First-principles data

[r2SCAN+rVV10] α-MgCl2 in R-3m: formation energy per atom = -2.2 eV per atom; vs observed: formation enthalpy = -641.83 kJ/mol, or -2.2174 eV/atom (298 K)
[HSE] ordered In0.4Ga0.6P in #8: average nearest-neighbor distance at the 4-coordinate P site = 2.441 angstrom
[r²SCAN] TbRh2Ge2 in I4/mmm: reflectance at a wavelength of 450 nm = 44 %, reflectance at a wavelength of 550 nm = 50 %, reflectance at a wavelength of 633 nm = 53 %, reflectance at a wavelength of 650 nm = 54 %
[r²SCAN] La2Ni5Zn2 intermetallic in #166: average atomic basin volume of lanthanum from Bader analysis = 20.1 Å^3, average atomic basin volume of nickel from Bader analysis = 14.1 Å^3, average atomic basin volume of zinc from Bader analysis = 14.8 Å^3
[r²SCAN] VSn2 in Fddd: largest atomic magnetic moment = 1.93 μ_B, spontaneous magnetization = 0.00 T, Fermi-level spin polarization magnitude = 0.00 %, E(lowest non-FM order) − E(FM) = -74.3 meV per magnetic atom
[r²SCAN] lanthanum technetium nickel silicide (LaTcNiSi2) in #119: Ni 3d PDOS per atom integrated over occupied states = 8.8, Ni 3d-band center vs. E_F (occupied states) = -2.34 eV, Si 3p PDOS per atom integrated over occupied states = 2.9, Si 3p-band center vs. E_F (occupied states) = -3.31 eV
[r²SCAN] orthorhombic CrB: lattice parameter along the a axis = 2.906 angstrom, b-axis lattice constant = 7.800 angstrom, lattice constant c = 2.903 angstrom, density = 6.339 g cm⁻³, avg. NN distance r_NN = 1.959 angstrom, average distance from Cr to its 7 nearest neighbors = 2.177 angstrom; vs observed: a = 2.972, b = 7.865, c = 2.93 Å (powder, X-ray diffraction, on the paper's own axes), density = 6.11 g/cm³ (orthorhombic, X-ray density)
[PBEsol+DMFT] Ta2NbAsSb2 in #38: largest lasting magnetic moment of any d shell in the paramagnetic regime = 0.052 μ_B, largest instantaneous d-shell magnetic moment = 1.751 μ_B, ratio of the quasiparticle effective mass to the band mass = 1.042